Computed values

tellurium trioxide (TeO3) (No. 167), substitutional selenium impurity at the oxygen site (SeO), on 1 of 24 sublattice sites | M06-SX | calculated largest spacing between adjacent energy levels near the Fermi level: 1.153 eV | calculated HOMO-LUMO energy gap ΔEHL: 1.028 eV [observed: undoped TeO3 (VF3-type rhombohedral (phase I, beta-TeO3), R-3c): band gap 3.25 eV (powder)]
MgNiF5 (C2/c), neutral Mg-on-Ni antisite, 28-atom cell | CAM-B3LYP (remark: not the ground state; doubtful: the run may have ended in a false, metastable or unconverged electronic or spin state) | calculated largest spacing between adjacent energy levels near the Fermi level: 2.914 eV | calculated HOMO-LUMO energy gap ΔEHL: 0.000 eV | largest atomic spin magnetic moment: 0.794 μ_B
cubic magnesium silicide, substitutional chromium impurity at the magnesium site (CrMg), on 1 of 32 sublattice sites | DSH | calculated largest spacing between adjacent energy levels near the Fermi level: 0.241 eV | calculated HOMO-LUMO energy gap ΔEHL: 0.000 eV | net spin magnetisation per cell: 4 μ_B | largest atomic spin magnetic moment: 4.150 μ_B [observed: undoped Mg2Si (Fm-3m): band gap 0.77 eV (extrapolated to 0 K)]
Ga7Te10 (No. 155), substitutional silver impurity at the tellurium site (AgTe) (site 2 of 5), on 1 of 20 sublattice sites | HSE06 | calculated largest spacing between adjacent energy levels near the Fermi level: 1.148 eV | calculated HOMO-LUMO energy gap ΔEHL: 0.000 eV
silicon dioxide (SiO2) (No. 2), substitutional lead impurity at the silicon site (PbSi) (site 2 of 2), on 1 of 12 sublattice sites | TASK (remark: doubtful) | calculated largest spacing between adjacent energy levels near the Fermi level: 4.983 eV [observed: undoped SiO2 (phase not stated): band gap 9.0 eV (300 K)]
chalcopyrite CuBSe2 (I-42d), W substituting for Cu, 1 in 8 | RS-DDH | calculated largest spacing between adjacent energy levels near the Fermi level: 0.464 eV | calculated HOMO-LUMO energy gap ΔEHL: 0.000 eV | net spin magnetisation per cell: 1 μ_B | largest atomic spin magnetic moment: 0.536 μ_B
thallium cadmium chloride (TlCdCl3) (No. 74), substitutional mercury impurity at the thallium site (HgTl), on 1 of 6 sublattice sites | HSE06 | calculated largest spacing between adjacent energy levels near the Fermi level: 1.287 eV | calculated HOMO-LUMO energy gap ΔEHL: 1.160 eV | net spin magnetisation per cell: 1 μ_B | largest atomic spin magnetic moment: 0.513 μ_B
Cs2Ni3S4 (No. 194), substitutional arsenic impurity at the sulfur site (AsS) (site 1 of 2), on 1 of 16 sublattice sites | r2SCAN+rVV10 | calculated largest spacing between adjacent energy levels near the Fermi level: 0.701 eV | calculated HOMO-LUMO energy gap ΔEHL: 0.000 eV
Cs2Rb2OBr2 (No. 139), neutral interstitial lithium (Li_i), 35-atom simulation cell | r2SCAN | calculated largest spacing between adjacent energy levels near the Fermi level: 1.394 eV | calculated HOMO-LUMO energy gap ΔEHL: 0.000 eV
Ga3Al2B3P8 (No. 16) | HSE06 | calculated largest spacing between adjacent energy levels near the Fermi level: 1.563 eV | calculated HOMO-LUMO energy gap ΔEHL: 1.563 eV
hafnium trisulfide (HfS3) (No. 11), substitutional lithium impurity at the hafnium site (LiHf), on 1 of 8 sublattice sites | DD-r2SCANH | calculated largest spacing between adjacent energy levels near the Fermi level: 0.756 eV | calculated HOMO-LUMO energy gap ΔEHL: 0.408 eV | net spin magnetisation per cell: 1 μ_B | largest atomic spin magnetic moment: 0.247 μ_B [observed: undoped HfS3 (ZrSe3 type, P21/m): optical gap 2.8 eV (optical absorption)]
K2Mg2AsBi (No. 99), substitutional calcium impurity at the magnesium site (CaMg), on 1 of 8 sublattice sites | HSE06 | calculated largest spacing between adjacent energy levels near the Fermi level: 1.223 eV | calculated HOMO-LUMO energy gap ΔEHL: 1.223 eV